{"compound": "tetragonal calcium tungsten oxide (CaWO4)", "space_group": "I41/a", "measured": "volume = 13.02 Å³/atom (298 K, diffraction)", "method": "DFT-PBEsol", "volume [Å³/atom]": 12.8}
{"compound": "monoclinic KCrP2Se5S2", "space_group": "C2", "method": "r²SCAN+rVV10", "calculated band gap [eV]": 1.92}
{"compound": "orthorhombic palladium difluoride (PdF2)", "space_group": "Pbca", "method": "DFT-r2SCAN", "field gradient Vzz (F) [×10²¹ V/m²]": 14.8, "field gradient's asymmetry (F)": 0.93}
{"compound": "rhombohedral intermetallic BaIrGa2", "space_group": "R-3m", "method": "HSE12s", "density of states within about 0.2 eV of the Fermi level [states/eV per atom]": 0.604, "mean Fermi velocity [10⁵ m/s]": 5.420}
{"compound": "tetragonal indium aluminum phosphide InAlP2", "space_group": "I-42d", "method": "DFT-r2SCAN", "volume [Å³/atom]": 22.9}
{"compound": "cubic intermetallic YRhIrIn", "space_group": "F-43m", "method": "DFT-r2SCAN", "absorption of a small sphere in water (400 to 700 nm) [μm²/μm³]": 18, "absorption of a small sphere in water (700 to 1350 nm) [μm²/μm³]": 5.5}
{"compound": "trigonal intermetallic Sc3CoRh2", "space_group": "P-3m1", "method": "DFT-r2SCAN", "mean Bader charge (Sc) [e]": 1.53, "mean Bader charge (Co) [e]": -1.05, "mean Bader charge (Rh) [e]": -1.77}
{"compound": "LaIn8", "space_group": "I4/mmm", "method": "DFT-r2SCAN", "interband ε2 (0.5 eV)": 147, "interband ε2 (0.75 eV)": 101, "interband ε2 (1 eV)": 83, "interband ε2 (1.25 eV)": 75, "interband ε2 (1.5 eV)": 55, "interband ε2 (2 eV)": 26}